Reported measurements

According to lab measurements, Cl3KMn (Pnma, roughly) has a Néel temperature of 100 K.
In the laboratory, HoBi (Fm-3m, on a single crystal) shows a Néel temperature of 5.72 K.
In the laboratory, CeSiI (P-3m1, roughly, from the magnetic susceptibility, on a single crystal) shows a Néel temperature of 7 K.
According to lab measurements, CoF4Rb2 (I4/mmm, from the magnetic properties) has a Néel temperature of 101 K.
According to lab measurements, CrF2 (P21/c, by neutron diffraction, on a powder) has a Néel temperature of 48.7 K.
According to lab measurements, EuCuBi (P63/mmc, of the Eu moments, by susceptibility and heat capacity, on a single crystal, for Eu) has a Néel temperature of 11.2 K.
According to lab measurements, CuF3Na (P-1, by neutron diffraction, on a single crystal) has a Néel temperature of 18.9 K.
In the laboratory, MnNb2O6 (Pbcn, by magnetic susceptibility, on a powder) shows a Néel temperature of 4.4 K.